Cadmium has no positive electron affinity: its atomic anion is unbound. The electron affinity of the indium atom is 37 kJ/mol. The electron affinity of the tin atom is 107 kJ/mol. Antimony has an electron affinity of 101 kJ/mol.